Computed values

## ordered In0.75Ga0.25P (R-3m, no. 166)
PBEsol results
calculated bandgap energy: 0.00 eV
experiment: In0.75Ga0.25P (P63mc): band gap 1.6 eV (nanostructure, 10 K, photoluminescence assigned to band-to-band emission)

## MgB2O4 (C2/c, no. 15)
r2SCAN results
calculated bandgap energy: 6.47 eV

## Sr3Ga2As4 (C2/c)
HSE06 results
calculated bandgap energy: 1.35 eV

## Pb2PtNpO6 (C2/m, no. 12)
HSE06 results
calculated bandgap energy: 2.06 eV

## SmSeO3Cl (Pnma)
HSE06 results
calculated bandgap energy: 3.85 eV

## MnSi2 (C2/m, no. 12)
r2SCAN results
calculated bandgap energy: 0.55 eV

## ErAgTe2 (P-42_1m, no. 113)
HSE06 results
remark: 4f levels left out
calculated bandgap energy: 1.45 eV

## LiIrS2 (P-3m1, no. 164)
HISS results
calculated bandgap energy: 2.75 eV

## CaMgSi (F-43m, no. 216)
HSE06 results
calculated bandgap energy: 1.08 eV
experiment: CaMgSi (Pnma): band gap 0.26 eV (photoemission)

## La8NSe4S3 (R-3m)
r2SCAN+rVV10 results
calculated bandgap energy: 0.00 eV

## In2GeSe (I-42d, no. 122)
HSE06 results
calculated bandgap energy: 0.49 eV

## C18H28MnN6O2S2 (P-1, no. 2)
HSE06 results
calculated bandgap energy: 3.96 eV

## LaSeF (P63/mmc)
HSE06 results
calculated bandgap energy: 2.62 eV
experiment: band gap 2.81 eV (powder, diffuse reflectance)

## HfV5 (P2/m, no. 10)
LDA (VWN) results
calculated bandgap energy: 0.00 eV

## Al2Se3 (I4_1md, no. 109)
HSE06 results
calculated bandgap energy: 3.44 eV
experiment: Al2Se3 (defect wurtzite, P63mc): band gap 3.1 eV (300 K)

## C12H10N2Te2 (P1, no. 1)
HSE06+D3(BJ) results
calculated bandgap energy: 2.47 eV